DFT results

Formula & Symmetry & System & experiment & Theory & Result \\
\hline
ilmenite-type ZnSnO3 & - & uniaxial [0001] strain of -3% & unstrained ZnSnO3 (R-3): a = 5.284, c = 14.091 Å (powder, X-ray diffraction) & HSE06 hybrid DFT & lattice constant a 5.336 Å; lattice constant c 13.71 Å; density ρ 6.838 g/cm³; mean nearest-neighbour distance 2.031 Å; shortest O–neighbor distance in the first coordination shell 2.031 Å; longest O–neighbour distance in the first coordination sphere 2.288 Å \\
ordered Mg0.2Cd0.2Zn0.6Te & Imm2, #44 & - & - & r2SCAN meta-GGA & lattice constant a 4.419 Å; cell length b 4.424 Å; lattice constant c 31.56 Å \\
NbNiGe & Pnma & - & - & r2SCAN meta-GGA & lattice constant a 6.295 Å; cell length b 3.755 Å; lattice constant c 7.168 Å; density ρ 8.792 g/cm³; mean nearest-neighbour distance 2.447 Å; average distance from Ni to its 4 nearest neighbors 2.359 Å \\
YGe3 & Cmcm & at 8 GPa & - & r2SCAN meta-GGA & lattice constant a 3.895 Å; cell length b 20.47 Å; lattice constant c 3.814 Å; density ρ 6.700 g/cm³; mean nearest-neighbour distance 2.551 Å; shortest Y–neighbor distance in the first coordination shell 2.874 Å \\
GdPd & Cmcm & - & a = 3.736, b = 10.55, c = 4.548 Å (diffraction, on the paper's own axes) & r2SCANh & lattice constant a 3.808 Å; cell length b 10.645 Å; lattice constant c 4.525 Å \\
Nb6FeSn2 & P31m & Pb substituting for Sn, 1 in 6 & - & r2SCAN meta-GGA & lattice constant a 7.458 Å; lattice constant c 3.415 Å; average of the 9 shortest interatomic distances from the doping site 2.905 Å; volume change per atom 0.472 % \\
zinc-blende HgSe & F-43m & - & a = 6.084 Å (zincblende, 298 K), density = 8.25 g/cm³ (sphalerite) & r2SCAN meta-GGA & lattice constant a 6.193 Å; density ρ 7.817 g/cm³; mean nearest-neighbour distance 2.682 Å; shortest Se–neighbor distance in the first coordination shell 2.682 Å; longest Se–neighbour distance in the first coordination sphere 2.682 Å \\
high-temperature Ru2Ge3 & - & - & a = 5.67, c = 9.184 Å (diffraction) & r2SCAN meta-GGA & lattice constant a 5.736 Å; lattice constant c 9.278 Å \\
Cu2 O1 & Pn-3m, #224 & substitutional Ga impurity at the Cu site, 1 in every 16 substituted & - & r2SCAN meta-GGA & lattice constant a 4.297 Å; average of the 2 shortest interatomic distances from the doping site 2.189 Å \\
ordered Ba0.5Ca0.5ZnSn & P-3m1, #164 & - & - & r2SCAN meta-GGA & lattice constant a 4.635 Å; lattice constant c 9.011 Å; density ρ 5.403 g/cm³; mean nearest-neighbour distance 2.936 Å \\
Ca2 La4 N1 O1 Sn2 & I4/mmm, #139 & - & - & r2SCAN meta-GGA & lattice constant a 7.174 Å; lattice constant c 9.828 Å; density ρ 5.930 g/cm³; mean nearest-neighbour distance 2.687 Å \\
Mg1 Pb3 Se5 Sn1 & R3m, #160 & - & - & r2SCAN meta-GGA & lattice constant a 4.242 Å; lattice constant c 52.52 Å; density ρ 7.056 g/cm³; mean nearest-neighbour distance 2.978 Å \\